Computed values

We ran a hybrid's calculation of manganese's light (HSE06 ΔSCF on r²SCAN+U's structure, scaled to measurement) on TlMgCl<sub>3</sub> (space group Pnma) and found that its E<sub>em</sub>(Mn²⁺) is 2.114 eV. When ZnSc2O4 (space group Fd-3m) is calculated with a hybrid's calculation of manganese's light (HSE06 ΔSCF on r²SCAN+U's structure, scaled to measurement), the E<sub>em</sub>(Mn²⁺) is 2.471 eV. When Ca2Ge3O8 (space group C2/m) is calculated with a hybrid's calculation of manganese's light (HSE06 ΔSCF on r²SCAN+U's structure, scaled to measurement), the E<sub>em</sub>(Mn²⁺) is 2.1 eV. We ran a hybrid's calculation of manganese's light (HSE06 ΔSCF on r²SCAN+U's structure, scaled to measurement) on CaTe2O5 (space group Pbcn) and found that its E<sub>em</sub>(Mn²⁺) is 2.16 eV. We ran a hybrid's calculation of manganese's light (HSE06 ΔSCF on r²SCAN+U's structure, scaled to measurement) on SrAs<sub>2</sub>O<sub>6</sub> (space group P-31m) (ion: Mn2+, site: Sr) and found that its E<sub>em</sub>(Mn²⁺) is 2.61 eV. We ran a hybrid's calculation of manganese's light (HSE06 ΔSCF on r²SCAN+U's structure, scaled to measurement) on AgMgPS<sub>4</sub> (space group I-4) and found that its E<sub>em</sub>(Mn²⁺) is 1.68 eV. We ran a hybrid's calculation of manganese's light (HSE06 ΔSCF on r²SCAN+U's structure, scaled to measurement) on BaMgF<sub>4</sub> (space group Cmc2<sub>1</sub>) and found that its E<sub>em</sub>(Mn²⁺) is 2.136 eV. We ran a hybrid's calculation of manganese's light (HSE06 ΔSCF on r²SCAN+U's structure, scaled to measurement) on Zn<sub>2</sub>SnSiN<sub>4</sub> (space group Pc) and found that its E<sub>em</sub>(Mn²⁺) is 2.066 eV. We ran a hybrid's calculation of manganese's light (HSE06 ΔSCF on r²SCAN+U's structure, scaled to measurement) on Zn<sub>2</sub>InPN<sub>4</sub> (space group Pc) and found that its E<sub>em</sub>(Mn²⁺) is 2.058 eV. When MgAl2S4 (space group R-3m) is calculated with a hybrid's calculation of manganese's light (HSE06 ΔSCF on r²SCAN+U's structure, scaled to measurement), the E<sub>em</sub>(Mn²⁺) is 1.526 eV.